DFT results

According to DFT (r2SCAN), AlGd₂Ni₂ (Immm) has a V/N of 18.9 A^3/atom.

At the DD-RSH-CAM level, an oxygen vacancy (V(O)) in alpha-Bi₂O₃ (atomic position 4e: 0.28, 0.2, 0.21) (remark: further charges may be stable) shows a (0/2+) CTL above the VBM of 2.61 eV, a (0/2+) CTL below the CBM of 1.28 eV, a (2-/0) CTL above the VBM of 3.13 eV and a (2-/0) CTL below the CBM of 0.76 eV.

According to DFT (r2SCAN), Ag₂Cs₃F₉Zn (P4/mmm) has an average Bader volume per Cs atom of 29.7 Å^3, an average Bader volume per Ag atom of 14.5 Å^3, an average Bader volume per Zn atom of 9.1 Å^3 and an average Bader volume per F atom of 13.5 Å^3.

At the r²SCAN+rVV10 level, BeLiSb(0001) (R3m) shows an E_surf of 0.66 J m⁻².

According to r²SCAN+rVV10 shifted to the HSE06 gap, AuBaScSe₃ (P2₁/m) has a b-axis refractive index at 589 nm of 3.12, a principal refractive index at 589 nm (axis inclined 3° to c) of 3.15 and a n(589 nm) nearly ⊥ bc of 3.28.

According to r²SCAN+rVV10, Br₆Cu₂SnTl₂ (C2/m) has a conduction-band density-of-states effective mass of 0.52 m_0, an effective density of states for electrons at T = 300 K of 9.3e+18 per cm³, an energy distance from the lowest conduction band to the next of 0.72 eV, a hole eff. mass of 2.0 m_0, a hole DOS mass mdh of 3.0 m_0 and an effective density of states in the valence band at 300 K of 1.3e+20 per cm³.

According to DFT (r2SCAN), CdBeS2 (Pmc21) has a Frohlich constant for electrons of 0.684, a polaron binding energy E_pol (electron) of 31 meV, a polaronic electron mass of 0.30 m_0, a Fröhlich electron-phonon coupling parameter for holes of 1.25, a hole polaron stabilization energy of 58 meV and a polaron-renormalized hole effective mass of 0.97 m_0.

At the hybrid DFT (HSE06) level, O₂SY₂ (Immm) shows a calculated Eg^dir of 4.48 eV and a calculated band-gap energy (incl. SOC) of 4.13 eV. As measured, O2SY2 (P-3m1) has a band gap of 4.6 eV.

At the DFT (r2SCAN) level, Sc6InAlN8 (R3m) shows a unit-cell parameter a of 3.166 Å, a lattice constant c of 61.65 Å, a density ρ of 4.874 g/cm³ and an average nearest-neighbor distance of 2.222 Å.

At the MACE-MPA-0+D3(BJ) (machine-learned potential) level, Mg2CdZnO4 (P4mm) shows an elastic stiffness coefficient c44 of 63.52 GPa, a ν (Hill average) of 0.332, a longitudinal wave speed cL in a polycrystal of 6.209 km/s, a vt (polycrystal) of 3.115 km/s and a Debye temperature from elastic constants of 471.7 K.

At the DFT (r2SCAN) level, As₄CrNi₃ (P2/m) shows a nearest-neighbour bond length d(Ni–As) of 2.38 Å and a nearest-neighbour bond length d(Cr–As) of 2.52 Å.

According to DFT (r2SCAN), KMnScTe₃ (Cmcm) has a mean Mn spin magnetic moment including the spin polarization it induces of 4.85 μ_B.

At the DFT (r2SCAN) level, Fe₆La₁₂Zn (Immm) shows a V/N of 28.3 A^3/atom.

At the r²SCAN+rVV10 level, BrClO₂Pu₂ (P4mm) shows an energy separation to the next valence band of the same spin of 0.20 eV.

At the DFT (r2SCAN) level, Au₈Ge₂Zn (C2/m) shows a 450 nm reflectance of 65 %, a 550 nm reflectance of 71 %, a 633 nm reflectance of 75 % and a 650 nm reflectance of 75 %.

According to DFT (r2SCAN), CuGaY₄ (C2/c) has an EFG Vzz (Cu) of 8.29 ×10²¹ V/m², an asymmetry parameter of the electric field gradient at Cu of 0.47, a Cu NQCC (absolute value) of 44.1 MHz, a max. NQR freq. (Cu) of 22.9 MHz, an EFG Vzz (Ga) of 6.67 ×10²¹ V/m² and an asymmetry parameter of the electric field gradient at Ga of 0.04.

According to r²SCAN+rVV10, Bi₂SbTe₃ (P3̄m1) has a real permittivity ε′ at 633 nm of 1.7 and an absorptive part ε2 of the complex permittivity for 633 nm light of 58.

According to r²SCAN+rVV10, Ag₂AlSe₄Te (P1) has a width of the photon-energy range with hyperbolic dispersion of 0.11 eV and an average interband ε₂ between 800 and 2500 nm of 6.5.

According to r²SCAN with HSE06 band edges, an oxygen vacancy (V(O)) in Li₄O₅U (I4/m) (8h site at (0.09, 0.71, 0), under the most favorable growth conditions for the defect) has a defect formation energy E^f for a mid-gap Fermi level of 0.59 eV.

According to r²SCAN+rVV10 shifted to the HSE06 gap, CdO₆Te₂Tl₂ (C2/m) has a calculated onset–gap separation (E_onset − E_gap) of 0.61 eV, a photon energy hν at the 10 per micron onset of direct absorption of 3.73 eV, a direct absorption coefficient at 589 nm of 0.00 per μm and an ideal solar cell efficiency for a 0.5 μm thick absorber with direct absorption only of 4.4 %.

According to PET-OMat-S (machine-learned potential), neutral antisite silver on the molybdenum sublattice (Ag(Mo)) in a sheet of Ag₂Br₆Mo (36-atom supercell, referenced to the pure elements) has an E_f of 1.76 eV.

At the hybrid DFT (HSE06) level, Ba24FeSn7O40 (C2) shows a calculated energy gap of 1.89 eV.

According to DFT (r2SCAN), Ca₂In₃Pt₂ (C2/m) has an EFG Vzz (Ca) of -2.77 ×10²¹ V/m², an asymmetry parameter of the electric field gradient at Ca of 0.42, a Ca NQCC (absolute value) of 2.74 MHz and a max. NQR freq. (Ca) of 0.576 MHz.

At the DFT (r2SCAN) level, AsSe₃Tl₃ (R3m) shows a unit-cell parameter a of 10.08 Å, a lattice constant c of 7.191 Å, a density ρ of 7.284 g/cm³, an average nearest-neighbor distance of 2.733 Å and a ⟨dNN⟩ for Se of 2.402 Å. As measured, AsSe3Tl3 (R3m) has a = 9.87, c = 7.094 Å (single crystal, single-crystal X-ray diffraction) and a density of 7.83 g/cm³.